Simulation summary

LiH (space group Fm-3m) by DFT-PBEsol (remark: doubtful) -> directionally averaged linear coefficient of thermal expansion (CTE) at 300 K 27.17 ppm/°C, thermodynamic Grüneisen parameter γ_th at 300 K 1.087, isobaric heat capacity at 300 K 27.36 J/(mol K), S_298.15 17.650 J/(mol K) [experiment: linear thermal expansion coefficient 41.9 10⁻⁶/K (polycrystal, 300 to 533 K, mean, pressed rods, dilatometry), heat capacity 27.96 J/(mol K) (298 K), standard entropy 20 J/(mol K) (298.15 K, evaluated compilation)]
chalcopyrite silver aluminum diselenide (AgAlSe2) (space group No. 122) by PET-OMAD-S (machine-learned potential) -> directionally averaged linear coefficient of thermal expansion (CTE) at 300 K 7.104 ppm/°C, thermodynamic Grüneisen parameter γ_th at 300 K 0.786, isobaric heat capacity at 300 K 93.16 J/(mol K), S_298.15 153.40 J/(mol K)
CuIr₃Y₄ (space group No. 229) by PET-OMAD-S (machine-learned potential) -> directionally averaged linear coefficient of thermal expansion (CTE) at 300 K 10.26 ppm/°C, thermodynamic Grüneisen parameter γ_th at 300 K 1.760, isobaric heat capacity at 300 K 196.32 J/(mol K), S_298.15 323.28 J/(mol K)
MgCdGe2P4 (space group I-4) by PET-OMAD-S (machine-learned potential) -> directionally averaged linear coefficient of thermal expansion (CTE) at 300 K 4.576 ppm/°C, thermodynamic Grüneisen parameter γ_th at 300 K 0.573, isobaric heat capacity at 300 K 177.04 J/(mol K), S_298.15 228.80 J/(mol K)
B1 barium monoxide (BaO) by DFT-PBEsol -> directionally averaged linear coefficient of thermal expansion (CTE) at 300 K 15.11 ppm/°C, thermodynamic Grüneisen parameter γ_th at 300 K 1.875, isobaric heat capacity at 300 K 48.32 J/(mol K), S_298.15 73.70 J/(mol K) [experiment: linear thermal expansion coefficient 12.8 10⁻⁶/K, Grüneisen parameter 1.56, heat capacity 47.78 J/(mol K), standard entropy 72.07 J/(mol K) (298 K)]
PbSn₃Te₄ (space group No. 65) by DFT-PBEsol -> directionally averaged linear coefficient of thermal expansion (CTE) at 300 K 19.06 ppm/°C, thermodynamic Grüneisen parameter γ_th at 300 K 2.071, isobaric heat capacity at 300 K 204.08 J/(mol K), S_298.15 410.72 J/(mol K)
B2 CuZn by DFT-PBEsol -> directionally averaged linear coefficient of thermal expansion (CTE) at 300 K 18.19 ppm/°C, thermodynamic Grüneisen parameter γ_th at 300 K 2.370, isobaric heat capacity at 300 K 49.68 J/(mol K), S_298.15 72.58 J/(mol K) [experiment: heat capacity 49.2 J/(mol K) (298 K)]
Cu2TlBSe4 (space group I-4) by PET-OMAD-S (machine-learned potential) -> directionally averaged linear coefficient of thermal expansion (CTE) at 300 K 7.974 ppm/°C, thermodynamic Grüneisen parameter γ_th at 300 K 0.911, isobaric heat capacity at 300 K 183.92 J/(mol K), S_298.15 285.84 J/(mol K)
PtSiTi (space group No. 216) by PET-OMAD-S (machine-learned potential) -> directionally averaged linear coefficient of thermal expansion (CTE) at 300 K 6.388 ppm/°C, thermodynamic Grüneisen parameter γ_th at 300 K 1.511, isobaric heat capacity at 300 K 67.17 J/(mol K), S_298.15 80.04 J/(mol K)
rock-salt CaSe (space group Fm-3m) by DFT (LDA) -> directionally averaged linear coefficient of thermal expansion (CTE) at 300 K 13.64 ppm/°C, thermodynamic Grüneisen parameter γ_th at 300 K 1.457, isobaric heat capacity at 300 K 48.20 J/(mol K), S_298.15 67.64 J/(mol K) [experiment: heat capacity 11.5 cal/(mol K) (298.15 K), standard entropy 69.9 J/(mol K) (B1, 298 K)]
akimotoite (magnesium metasilicate) (MgSiO3) (space group No. 148) by DFT-PBEsol -> directionally averaged linear coefficient of thermal expansion (CTE) at 300 K 6.563 ppm/°C, CTE perpendicular to c at 300 K 5.620 ppm/°C, linear thermal expansivity along c at 300 K 8.450 ppm/°C, thermodynamic Grüneisen parameter γ_th at 300 K 1.308, isobaric heat capacity at 300 K 80.50 J/(mol K), S_298.15 54.70 J/(mol K) [experiment: linear thermal expansion coefficient 8.13 10⁻⁶/K (298 to 876 K, X-ray cell volumes), linear thermal expansion coefficient 10 10⁻⁶/K (ilmenite, along c, 298 to 876 K), heat capacity 78 J/(mol K) (ilmenite, 300 K), standard entropy 54.013 J/(mol K) (akimotoite, 298 K); MgSiO3 (Pbca): Grüneisen parameter 1.05 (single crystal, 295 K)]
rock-salt HfC (space group Fm-3m) by PET-OMAD-S (machine-learned potential) -> directionally averaged linear coefficient of thermal expansion (CTE) at 300 K 6.545 ppm/°C, thermodynamic Grüneisen parameter γ_th at 300 K 1.716, isobaric heat capacity at 300 K 38.74 J/(mol K), S_298.15 41.92 J/(mol K) [experiment: linear thermal expansion coefficient 6.59 10⁻⁶/K (298 to 885 K), heat capacity 38.1 J/(mol K) (298 K), standard entropy 39.5 J/(mol K) (cubic, 298 K)]
KYTe2 (space group R-3m) by DFT-PBEsol -> directionally averaged linear coefficient of thermal expansion (CTE) at 300 K 17.86 ppm/°C, thermodynamic Grüneisen parameter γ_th at 300 K 1.365, isobaric heat capacity at 300 K 99.60 J/(mol K), S_298.15 176.60 J/(mol K)
CsCl-type RuSc by PET-OMAD-S (machine-learned potential) -> directionally averaged linear coefficient of thermal expansion (CTE) at 300 K 8.918 ppm/°C, thermodynamic Grüneisen parameter γ_th at 300 K 1.542, isobaric heat capacity at 300 K 47.28 J/(mol K), S_298.15 61.94 J/(mol K)
tantalum diarsenide (TaAs₂) (space group No. 2) by DFT-r2SCAN -> directionally averaged linear coefficient of thermal expansion (CTE) at 300 K 6.710 ppm/°C, thermodynamic Grüneisen parameter γ_th at 300 K 1.345, isobaric heat capacity at 300 K 70.56 J/(mol K), S_298.15 91.20 J/(mol K)
fcc yttrium (Y) (space group No. 225) by DFT-PBEsol -> directionally averaged linear coefficient of thermal expansion (CTE) at 300 K 10.39 ppm/°C, thermodynamic Grüneisen parameter γ_th at 300 K 0.945, isobaric heat capacity at 300 K 25.71 J/(mol K), S_298.15 44.65 J/(mol K) [experiment: Y (P63/mmc): Grüneisen parameter 0.89; Y (SOL-A, P63/mmc): standard entropy 10.62 cal/(mol K) (298 K); Y (hcp, P63/mmc): linear thermal expansion coefficient 10.6 10⁻⁶/K, heat capacity 26.4 J/(mol K) (293 K)]